First-principles data

r2SCAN predicts that NaCa7 (space group Im-3m, #229) has a density of 1.48 g/cm³, a cohesive energy of 1.91 eV/atom and a states at Fermi level of 1.281 per eV per atom. r2SCAN+rVV10 gives Cs2NiSb2 (space group Cmmm) an energy of formation of -0.44 eV per atom. a calculation of Ce³⁺'s light (PBEsol ΔSCF and a learned potential's force constants) predicts that matlockite-type strontium fluorobromide (space group P4/nmm, #129) has a width of each of Ce³⁺'s two emission bands at 300 K of 245 meV. r2SCAN gives Li4RuRhSi3 (space group P3m1, #156) an energy of formation of -0.40 eV per atom.